LaLu2AlO6 in P3m1, No. 156 (on the lattice of LaLu2ScO6) was studied in LAK, where its calculated smallest direct gap equals 3.565 eV.
zinc-blende AlP in F-43m was studied in HSE06@PBE, where its calculated smallest direct gap equals 4.146 eV. As measured, it has a smallest direct gap of 3.62 eV (zincblende, 300 K, excitonic gap, photoluminescence).
Within LAK, HfGeSi2O8 in Pm (+3% biaxial strain in the (010) plane) is found to have a calculated smallest direct gap of 2.604 eV.
Ga2InN3 in P3m1, No. 156 was studied in DFT-LDA, where its calculated smallest direct gap equals 0.640 eV.
Within GW (G0W0@PBEsol), galena (PbS) is found to have a calculated smallest direct gap of 0.766 eV. Experimentally, PbS (Fm-3m) has a smallest direct gap of 0.41 eV (rocksalt, 300 K).
Within HSE06@PBE, c-BAs (at 2.5 GPa) is found to have a calculated smallest direct gap of 4.119 eV. In the lab, BAs (zinc blende, F-43m) at ambient pressure shows a smallest direct gap of 4.12 eV (300 K, spectroscopic ellipsometry).
GaB2N2P in P3m1, No. 156 (at 16 GPa) was studied in HSE06@PBE, where its calculated smallest direct gap equals 1.896 eV.
Within MS2, GaN is found to have a calculated smallest direct gap of 1.815 eV. Experiment gives it a band gap of 3.3 eV (0 K, direct).
Within BLYP, the (10-10) surface of YAl2N3 in P-3m1 (13.4 Å film) is found to have a calculated smallest direct gap of 0.191 eV.
Cd3AlGaSnO8 in Cm, No. 8 (+2% biaxial strain in the (010) plane, other dimensions held) was studied in HSE06@PBE, where its calculated smallest direct gap equals 1.922 eV.
Within PBEsol+D3, cubic Rb3Sb is found to have a calculated smallest direct gap of 0.695 eV. Experiment gives Rb3Sb (Fm-3m) a band gap of 1.0 eV (cubic, Li3Bi type, p-type).
Within GW (G0W0@PBE), zinc-blende BP in F-43m, No. 216 (at 10 GPa) is found to have a calculated smallest direct gap of 4.421 eV. When BP (F-43m) is measured, the smallest direct gap is 4.25 eV (film, photo- and electroreflectance).